Computed values

Pb3HgS4 (Pmm2) by PET-OMat-S (machine-learned potential) (remark: without LO-TO splitting) => highest zone-center phonon 241 cm-1
ordered AlP0.5As0.5 (P3m1), +2.4% biaxial strain parallel to (0001) by GFN1-xTB (tight binding) (remark: without LO-TO splitting) => highest zone-center phonon 378 cm-1
Au3NbSe2Te2 (Cmm2) by hybrid DFT (HSE06) (remark: without LO-TO splitting) => highest zone-center phonon 283 cm-1
D022 VPd3 (I4/mmm), +1.5% shear strain between [100] and [001] by DFT-PBEsol (remark: without LO-TO splitting) => highest zone-center phonon 223 cm-1
chalcopyrite Ga0.5Al0.5N by DFT-PBEsol (remark: without LO-TO splitting) => highest zone-center phonon 712 cm-1
Nb2CoNi2Si4 (P3m1) by PET-OMat-S (machine-learned potential) (remark: without LO-TO splitting) => highest zone-center phonon 355 cm-1
GaAlB2N4 (Amm2), +1.6% biaxial strain in the (001) plane by DFT (r2SCAN) (remark: without LO-TO splitting) => highest zone-center phonon 931 cm-1
Co2AlSi2 (P-3m1) by DFT (r2SCAN) (remark: without LO-TO splitting) => highest zone-center phonon 440 cm-1
RhPt2Zn (Cmmm), -4.5% biaxial strain parallel to (001) by hybrid DFT (HSE06) (remark: without LO-TO splitting) => highest zone-center phonon 259 cm-1
LiCuS (P63/mmc) by hybrid DFT (HSE06) (remark: without LO-TO splitting) => highest zone-center phonon 360 cm-1
BaSrMo2O8 (Pm), -1.6% biaxial strain in the (100) plane by hybrid DFT (HSE06) (remark: without LO-TO splitting) => highest zone-center phonon 959 cm-1 [lab value: unstrained BaSrMo2O8 (alloy, I41/a): highest zone-centre phonon 892 cm⁻¹ (FT-Raman)]
monoclinic Pb3(PO4)2 (C2/c) by r2SCAN+rVV10 (remark: without LO-TO splitting) => highest zone-center phonon 1058 cm-1